Simulation summary

Compound  Space group  System  measured  Functional  Vacuum work function [eV]
Sc4Se3S2  C2/m  (201) surface  -  r2SCAN+rVV10  3.8
Ti4ON3 (210)  Pm-3m, cubic  terminated by TiN (out of Ti2ON) over Ti2N2  -  r²SCAN  2.9
Ti3GaC (021)  Cmcm, orthorhombic  terminated by Ga over half a layer of Ti and C  -  r²SCAN  4.3
BaLuCuFeO5 (103)  P4mm, tetragonal  terminated by O over Cu, half a layer of O and LuO  -  r2SCAN+U  4.5
Zr8ZnAl5  Cmmm  (100) surface  -  r²SCAN  4.3
BaPt3Au2 (11-21)  P6/mmm, hexagonal  terminated by Pt over BaPt2Au2  -  r²SCAN  4.5
ZrMoTe4  Cm, monoclinic  two-dimensional structure, number of layers: 1  -  rVV10  5.3
La9Ru4In5 (101)  I4/mmm, tetragonal  terminated by La over Ru  -  r²SCAN  2.3
TiW  Fd-3m  (110) surface  -  GGA-PBEsol  4.6
TaMo3B2C2 (011)  Amm2, orthorhombic  terminated by Mo over C, Mo and Mo  -  r²SCAN  4.3
Zr2Si3 (011)  Pmmn, orthorhombic  -  -  r²SCAN  4.3
T′-La2PdO4  I4/mmm  (103) surface, ending in O over La  -  r²SCAN  4.0
PtSnTe (110)  P213, cubic  terminated by Pt2SnTe over 2 Sn  -  r²SCAN  4.5
Pd2SnSe3 (0001)  P-3m1, trigonal  slab thickness = 15.0 Å  -  GGA-PBEsol  4.6
Na2Ti2Sb2O (101)  I4/mmm, tetragonal  terminated by half a layer of Na over TiO  -  r²SCAN  2.3
Ta2V3Si  P63/mmc  (11-20) surface, ending in 2 V over Ta2VSi  -  r²SCAN  3.5
SrPtAs (10-10)  P63/mmc, hexagonal  terminated by As (out of PtAs) over Pt (out of PtAs) and 2 Sr  -  r²SCAN  4.6
CaZr4Zn5 (101)  P4/mmm, tetragonal  slab thickness = 9.9 Å  -  OFR2  3.7
TiCrAl6 (100)  P4/mmm, tetragonal  terminated by TiAl3 over CrAl3  -  r²SCAN  4.4
Ta4NiAl (101)  P4/nbm, tetragonal  nonmagnetic calculation  -  r²SCAN  4.3
CrFe2Rh (101)  I4/mmm, tetragonal  terminated by Fe over Rh  -  r²SCAN  4.2
MgYAuCu  F-43m  (110) surface, 9.5 Å film  -  mBEEF  3.3
TiWMn2 (331)  Fm-3m, cubic  nonmagnetic calculation  -  r²SCAN  4.3
WMn2B4 (011)  Immm, orthorhombic  terminated by half a layer of W over Mn  -  r²SCAN  4.3
Li2Sr3 (101)  P42/mnm, tetragonal  terminated by Li over Sr  -  r²SCAN  2.7
FeCo (111)  Fd-3m, cubic  terminated by Fe over Co  -  r²SCAN  4.0
MgSc5N6 (010)  C2/m, monoclinic  slab thickness = 14.2 Å  -  GGA-PBEsol  4.2
BiSb3Te3 (0001)  R-3m, rhombohedral  terminated by Te over Bi  -  r2SCAN+rVV10  4.5
CaRu2GeC  Cmcm  (100) surface, ending in CaRu2GeC over CaRu2GeC  -  r²SCAN  4.0
Ag (100)  -  terminated by Ag over Ag  work function = 4.43 eV (fcc, (100) face, UPS)  r²SCAN  4.2
Mn3GeC (111)  Pm-3m, cubic  terminated by half a layer of C over Mn3Ge  -  r²SCAN  4.6
δ′-LiAl3 (100)  -  terminated by LiAl over 2 Al  -  r²SCAN  4.0